crystal, symmetry, system, observed, functional, "magnetic ions' share of the states at the poorer edge of the gap by DMFT, taken as 0 if there is no gap or a wide band sets it [%]", electronic heat capacity coefficient by DMFT [mJ/(mol K²)]
Ti4ZnBi2, I4/mcm, -, -, r2SCAN+DMFT at 600 K with a fixed double counting, 0.00, 32.9
Fe2AlB2 MAB phase, -, -, -, PBEsol+DMFT at 600 K with a fixed double counting, 0.00, 28.5
Ta3SiC, Cmcm, -, -, r2SCAN+DMFT at 600 K with a fixed double counting, 0.00, 5.15
VCo8Al7, Pm-3m, "double counting: fixed, bands: r2scan, kelvin: 600", -, r2SCAN+DMFT at 600 K with a fixed double counting, 0.00, 46
Ta4Mn7Si, P-3m1, "double counting: fixed, bands: pbesol, kelvin: 600", -, PBEsol+DMFT at 600 K with a fixed double counting, 0.00, 64
Ta2Cr2C3, C2/m, -, -, r2SCAN+DMFT at 600 K with a fixed double counting, 0.00, 10.22
TiNb3Se6, P6322, "double counting: fixed, bands: pbesol, kelvin: 600", -, PBEsol+DMFT at 600 K with a fixed double counting, 0.00, 100
Co3Pt5, Cmmm, -, -, r2SCAN+DMFT at 600 K with a fixed double counting, 0.00, 119.2
Ca2CoGa4Ge2, I4/mmm, -, -, r2SCAN+DMFT at 600 K with a fixed double counting, 0.00, 6.21
Zr2NbC3, Immm, -, -, PBEsol+DMFT at 600 K with a fixed double counting, 0.00, 3.96
VNiSi, P-62m, "double counting: fixed, bands: pbesol, kelvin: 600", -, PBEsol+DMFT at 600 K with a fixed double counting, 0.00, 16.8
MgCrSi, P4/nmm, "double counting: fixed, bands: r2scan, kelvin: 600", -, r2SCAN+DMFT at 600 K with a fixed double counting, 0.00, 12.9
FeAs3, Im-3, "double counting: fixed, bands: r2scan, kelvin: 600", -, r2SCAN+DMFT at 600 K with a fixed double counting, 0.00, 22.8
V10Si6B, P-31m, -, -, r2SCAN+DMFT at 600 K with a fixed double counting, 0.00, 32
HfFe4Al8, I4/mmm, "double counting: fixed, bands: r2scan, kelvin: 600", -, r2SCAN+DMFT at 600 K with a fixed double counting, 0.00, 131
Ti5Si3, P63/mcm, -, -, PBEsol+DMFT at 600 K with a fixed double counting, 0.00, 12.96
Ti6CN2, P42/mnm, -, -, PBEsol+DMFT at 600 K with a fixed double counting, 0.00, 11.7
Nb4FeP, I422, "double counting: fixed, bands: pbesol, kelvin: 600", -, PBEsol+DMFT at 600 K with a fixed double counting, 0.00, 18.48
TaCoSi, Pnma, -, -, PBEsol+DMFT at 600 K with a fixed double counting, 0.00, 1.95
TiIrZn, P-3m1, -, -, r2SCAN+DMFT at 600 K with a fixed double counting, 0.00, 1.5
LaCo2Ga5, Immm, -, -, r2SCAN+DMFT at 600 K with a fixed double counting, 0.00, 11.52
L10 NiZn, -, "double counting: fixed, bands: pbesol, kelvin: 600", -, PBEsol+DMFT at 600 K with a fixed double counting, 0.00, 1.58
NaFe4Sb12, P4/mmm, -, "NaFe4Sb12 (Im-3): Sommerfeld coefficient = 145 mJ/(mol K²) (below 14 K, from the heat capacity, on a polycrystal)", r2SCAN+DMFT at 600 K with a fixed double counting, 0.00, 83
Ti2ZnN, Cmcm, -, -, PBEsol+DMFT at 600 K with a fixed double counting, 0.00, 6.08